Computed values

AgScF4 [P2_1/c] by r2SCAN => phonon cutoff frequency 630 cm⁻¹, frequency of the highest longitudinal optical (LO) mode at the Γ point 630 cm⁻¹, mean vibrational frequency 236 cm⁻¹, equivalent Debye temperature for the first phonon frequency moment 454 K, largest gap in the phonon spectrum 0 cm⁻¹, vibrational energy at 0 K 44.0 meV per atom
MnP2O7 [P-1] by r2SCAN+U => phonon cutoff frequency 1229 cm⁻¹, mean vibrational frequency 537 cm⁻¹, equivalent Debye temperature for the first phonon frequency moment 1031 K, largest gap in the phonon spectrum 126 cm⁻¹, vibrational energy at 0 K 99.9 meV per atom, specific heat capacity at constant volume c_V (T = 298 K) 0.666 kJ/(kg K)
SrLaGa3O7 [Cmm2] by r2SCAN => phonon cutoff frequency 822 cm⁻¹, frequency of the highest longitudinal optical (LO) mode at the Γ point 822 cm⁻¹, mean vibrational frequency 336 cm⁻¹, equivalent Debye temperature for the first phonon frequency moment 645 K, largest gap in the phonon spectrum 34 cm⁻¹, vibrational energy at 0 K 62.6 meV per atom
Sr2Nb2O7 [C2/m] by r2SCAN => phonon cutoff frequency 904 cm⁻¹, frequency of the highest longitudinal optical (LO) mode at the Γ point 898 cm⁻¹, mean vibrational frequency 336 cm⁻¹, equivalent Debye temperature for the first phonon frequency moment 644 K, largest gap in the phonon spectrum 179 cm⁻¹, vibrational energy at 0 K 62.4 meV per atom
Sc2CrTeO8 [Cmmm] by r2SCAN => phonon cutoff frequency 825 cm⁻¹, frequency of the highest longitudinal optical (LO) mode at the Γ point 809 cm⁻¹, mean vibrational frequency 394 cm⁻¹, equivalent Debye temperature for the first phonon frequency moment 755 K, largest gap in the phonon spectrum 0 cm⁻¹, vibrational energy at 0 K 73.2 meV per atom
ErRhSi [Pnma] by r2SCAN => phonon cutoff frequency 355 cm⁻¹, mean vibrational frequency 181 cm⁻¹, equivalent Debye temperature for the first phonon frequency moment 346 K, largest gap in the phonon spectrum 88 cm⁻¹, vibrational energy at 0 K 33.6 meV per atom, specific heat capacity at constant volume c_V (T = 298 K) 0.232 kJ/(kg K)
ZrGeTeSe3 [Cmc21] by r2SCAN+rVV10 => phonon cutoff frequency 276 cm⁻¹, frequency of the highest longitudinal optical (LO) mode at the Γ point 276 cm⁻¹, mean vibrational frequency 149 cm⁻¹, equivalent Debye temperature for the first phonon frequency moment 286 K, largest gap in the phonon spectrum 16 cm⁻¹, vibrational energy at 0 K 27.7 meV per atom
Sr5Sn2P6 [Pbam] by r2SCAN+rVV10 => phonon cutoff frequency 336 cm⁻¹, frequency of the highest longitudinal optical (LO) mode at the Γ point 336 cm⁻¹, mean vibrational frequency 170 cm⁻¹, equivalent Debye temperature for the first phonon frequency moment 326 K, largest gap in the phonon spectrum 15 cm⁻¹, vibrational energy at 0 K 31.6 meV per atom
BaSrZn2O2Te2 [P3m1] by r2SCAN => phonon cutoff frequency 584 cm⁻¹, frequency of the highest longitudinal optical (LO) mode at the Γ point 584 cm⁻¹, mean vibrational frequency 177 cm⁻¹, equivalent Debye temperature for the first phonon frequency moment 340 K, largest gap in the phonon spectrum 140 cm⁻¹, vibrational energy at 0 K 32.9 meV per atom
CsAuPSeS2 [C2/m] by r2SCAN+rVV10 => phonon cutoff frequency 545 cm⁻¹, frequency of the highest longitudinal optical (LO) mode at the Γ point 541 cm⁻¹, mean vibrational frequency 197 cm⁻¹, equivalent Debye temperature for the first phonon frequency moment 379 K, largest gap in the phonon spectrum 96 cm⁻¹, vibrational energy at 0 K 36.7 meV per atom
LiBaAgGeS4 [I-4] by r2SCAN => phonon cutoff frequency 420 cm⁻¹, frequency of the highest longitudinal optical (LO) mode at the Γ point 420 cm⁻¹, mean vibrational frequency 196 cm⁻¹, equivalent Debye temperature for the first phonon frequency moment 376 K, largest gap in the phonon spectrum 76 cm⁻¹, vibrational energy at 0 K 36.4 meV per atom
yellow TlI by r2SCAN+rVV10 => phonon cutoff frequency 95 cm⁻¹, frequency of the highest longitudinal optical (LO) mode at the Γ point 95 cm⁻¹, mean vibrational frequency 51 cm⁻¹, equivalent Debye temperature for the first phonon frequency moment 97 K, largest gap in the phonon spectrum 0 cm⁻¹, vibrational energy at 0 K 9.4 meV per atom; vs observed: Debye temperature 103 K (polycrystal, calorimetric, specific heat at 1.7-20 K)